DFT results

| Crystal | Symmetry | System | Theory | Cell volume per atom [Å³/atom] | measured |
|---|---|---|---|---|---|
| Na2BeSe2 | Ibam | - | r²SCAN | 21.1 | - |
| SrAlO(BO3) | Pccn | - | r²SCAN | 13.7 | - |
| Ti12AlSn3 | Pmmm | - | r²SCAN | 17.9 | - |
| HfTiS4 | Pmn21 | - | MACE-MPA-0 (machine-learned potential) | 22.3 | - |
| Cs4AgI3 | Cmmm | at 4 GPa | AM05 | 43.4 | - |
| La2FeGaO6 | P21/c | - | r2SCAN+U | 12.1 | - |
| TaNiCu4 | F-43m | - | r²SCAN | 12.3 | - |
| ordered Sc0.25In0.5Al0.25N | Amm2 | at 10 GPa | r²SCAN | 13.1 | - |
| Ti3Zn | Pm-3m | - | MACE-MPA-0 (machine-learned potential) | 16.2 | - |
| ZrNi5Sb | P4/mmm | - | r²SCAN | 14.2 | - |
| NaCuC2 | P4/mmm | - | SG4 | 17.1 | - |
| Hf3Mo2Se9Te | P3m1 | - | r2SCAN+rVV10 | 23.7 | - |
| ordered InAl0.5Ga0.5Se3 | P1 | uniaxially strained by +1.5% along [001] | SevenNet-0 (machine-learned potential) | 28.6 | - |
| ordered Hg0.25Mg0.5Zn0.25Te | Pmm2 | - | GGA-PBEsol | 32.1 | - |
| SrPd | P63/mmc | - | r²SCAN | 28.1 | - |
| InPuVCl6 | P-31c | - | r2SCAN+U | 30.9 | - |
| NaCd2InSe4 | I-42m | - | r2SCAN+D4 | 29.3 | - |
| K3P | P63/mmc | - | HSE | 35.3 | - |
| Mn6SnPo4 | I4/mmm | - | r2SCAN+rVV10 | 28.2 | - |
| CoPd5Te4 | C2 | - | r²SCAN | 21.0 | - |
| BaMgAg2Ga | Imm2 | - | r²SCAN | 24.9 | - |
| Rb4Sc3Sb3Se8 | P-3m1 | - | r2SCAN+rVV10 | 28.3 | - |
| tongbaite (Cr3C2) | - | - | HSEsol | 8.9 | volume = 8.98 Å³/atom (diffraction) |
| BiCuHfS4 | Imma | - | r²SCAN | 22.1 | - |